Au5GeBi (P4/mmm) was studied in r2SCAN, where its unscreened plasma energy of free electrons equals 5.49 eV, its least unscreened plasma energy over polarisations equals 4.86 eV, its lowest plasmon equals 10.83 eV, its plasmonic quality −ε1/ε2 at 633 nm equals 0.42, its sunlight absorbed by an opaque piece equals 31 % and its daylight through a 10 nm film equals 18 %.

PuAgKTeSe2 (P21/m) was studied in r2SCAN+rVV10, where its site moments (Te) equals -0.07 μB.

Within r2SCAN0, L12 Rh3Zr (Pm-3m) is found to have a Debye temperature of 479 K. Experimentally, Rh3Zr (Pm-3m) has a Debye temperature of 436 K (calorimetric).

Na10SrSn12 (I-43m) was studied in r2SCAN shifted to the HSE06 gap, where its refractive index at long wavelengths equals 3.84, its electronic permittivity equals 14.8, its refractive index at 589 nm equals 4.91, its onset of direct absorption at 1 per μm equals 1.05 eV, its calculated onset above band gap equals 0.03 eV and its onset of direct absorption at 10 per μm equals 1.33 eV.

Al2MgSiAs4 (Cmcm) was studied in r2SCAN, where its density equals 3.49 g/cm³, its energy above competing phases equals 77 meV/atom and its cohesive energy equals 3.58 eV/atom.

A Sn–O defect pair (Sn_C–O_C) in diamond (carbon) was studied in HSE06 (remark: shallow levels aren't counted), where its highest stable charge equals 2 e and its lowest stable charge equals -2 e.

Within r2SCAN, ScNiRhSi3 (I4/mmm) is found to have a reflectance (450 nm) of 46 %, a reflectance (550 nm) of 48 %, a reflectance (633 nm) of 53 % and a reflectance (650 nm) of 54 %.

Within HSE06, RuBaO4 (P21/c) is found to have a calculated least direct gap of 2.50 eV and a calculated band gap with spin-orbit coupling of 2.49 eV.

Within r2SCAN, Sn3Al2Sr3 (Cmcm) is found to have a nearest neighbours (Al–Sn) of 2.81 Å, a nearest neighbours (Sr–Sn) of 3.25 Å and a nearest neighbours (Sr–Al) of 3.40 Å.

C3H11N6O3PS2 (P-1) was studied in r2SCAN+rVV10, where its energy of formation equals -0.57 eV per atom.

Within r2SCAN+rVV10, LaNaSe4 (P4/nbm) is found to have an energy above hull of 14 meV/atom, a cohesive energy of 4.04 eV/atom and a density of 5.16 g/cm³.

Within r2SCAN+rVV10 with HSE06 band edges, I-4 Cu2ZnGeTe4(001) on F-43m InP(100) is found to have a valence offset (film less substrate) of 0.705 eV and a conduction offset (film less substrate) of -0.287 eV.

CoRhPt2 (P4/mmm) was studied in r2SCAN with spin–orbit coupling, where its spin magnetisation equals 0.66 T.

Pb3B2O6 (P-1) was studied in r2SCAN+rVV10, where its energy of formation equals -1.90 eV per atom.

Within r2SCAN, cadmium tetraphosphide (CdP4) (P21/c) is found to have a hole mass (at 3° from [10−1]) of 0.15 m_e, a hole mass (along b) of 0.30 m_e and a hole mass (at 24° from [101]) of 0.77 m_e.

cadmium peroxide (CdO2) (Pnnm) was studied in r2SCAN, where its calculated band gap equals 1.39 eV.

Within HSE06, FeV2 (P-3m1) is found to have a volume of 11.8 Å³ per atom.

indium selenide bromide (InSeBr) (P21/c) was studied in r2SCAN+rVV10, where its energy above hull equals 0.0 meV/atom, its cohesive energy equals 3.12 eV/atom and its density equals 5.33 g/cm³. As measured, InSeBr (CdCl2 type, R-3m) has a density of 5.11 g/cm³ (experimental density, not X-ray).

AgLa2Si3 (Fmmm) was studied in r2SCAN, where its mean interband ε2 from 800 to 2500 nm equals 25.

IrCo3Zr2(10-11) (R-3m) (top layer Co2Ir, then Zr) was studied in r2SCAN, where its work function equals 4.76 eV.

Substitutional N on the O site in LiZn(CO3)(OH) (Pmn21) (site 2a at 0 0.15 0.2, in the growth that favours it most) was studied in r2SCAN with HSE06 band edges (remark: further charges may be stable), where its formation energy with Fermi level at valence band top (charge 0) equals 3.66 eV and its formation energy with Fermi level at valence band top (charge -1) equals 6.57 eV.

Within r2SCAN, Zn2AuPtMg2Sc2 (P-4m2) is found to have a shear modulus of 41.2 GPa, a Young's modulus of 108 GPa, a Poisson ratio of 0.31, a density of 7.89 g/cm³, a hydrostatic bulk modulus of 97.4 GPa and a universal anisotropy index of 1.9.

Within HSE06 with spin–orbit coupling, holes in the valence band of yttrium disulfide (YS2) (C2/m) is found to have a Seebeck coefficient at 900 K (doping 1e+18 per cm³) of 762 μV/K, a Seebeck coefficient at 900 K (doping 1e+19 per cm³) of 564 μV/K, a Seebeck coefficient at 900 K (doping 1e+20 per cm³) of 368 μV/K and a Seebeck coefficient at 900 K (doping 1e+21 per cm³) of 186 μV/K.

NpPd2Cs2Se4 (C2/m) was studied in r2SCAN+rVV10, where its nearest neighbours (Pd–Se) equals 2.48 Å, its nearest neighbours (Np–Se) equals 2.84 Å and its nearest neighbours (Cs–Se) equals 3.58 Å.

Within r2SCAN, Sn4Sr3 (Immm) is found to have a reflectance (450 nm) of 47 %, a reflectance (550 nm) of 41 %, a reflectance (633 nm) of 37 % and a reflectance (650 nm) of 36 %.

BaNiCu2 (R3m) was studied in r2SCAN, where its bulk modulus equals 64 GPa.

Holes in the valence band of SrSiTeO6 (P312) was studied in r2SCAN with spin–orbit coupling (remark: The holes are so heavy that they may hop rather than move in bands, which the calculation assumes), where its highest power factor over relaxation time (300 K) equals 18 ×10¹⁰ W/(m K² s), its highest power factor over relaxation time (600 K) equals 18 ×10¹⁰ W/(m K² s) and its highest power factor over relaxation time (900 K) equals 17 ×10¹⁰ W/(m K² s).

Within r2SCAN+U, CoNaF6 (R-3m) is found to have a Neel temperature of 9.2 K, a mean field temperature of 14 K, a Curie Weiss temperature of -20 K, a magnon bandwidth of 3.8 meV, a fastest magnon speed of 1.7 km/s and a slowest magnon speed of 0.98 km/s.

monoclinic strontium chromate was studied in r2SCAN, where its field gradient Vzz (Sr) equals 5.27 ×10²¹ V/m², its field gradient's asymmetry (Sr) equals 0.30, its quadrupole coupling size (Sr) equals 38.8 MHz, its highest NQR line (Sr) equals 6.43 MHz, its field gradient Vzz (Cr) equals 1.57 ×10²¹ V/m² and its field gradient's asymmetry (Cr) equals 0.93. When SrCrO4 (P21/c) is measured, the field gradient asymmetry is 0.33 (for Sr, by nuclear magnetic resonance) and the quadrupole coupling is 35 MHz (for Sr, for ⁸⁷Sr, by nuclear magnetic resonance).

Within LDA, B2 thallium bromide is found to have a calculated band gap of 1.36 eV. When TlBr (Pm-3m) is measured, the band gap is 2.68 eV (CsCl type).

SnHg2S (P21/m) was studied in r2SCAN+rVV10, where its mean interband ε2 from 800 to 2500 nm equals 14.

Within r2SCAN, ZrTl3K3O8 (R-3m) is found to have a calculated least direct gap of 1.47 eV and a calculated band gap with spin-orbit coupling of 1.35 eV.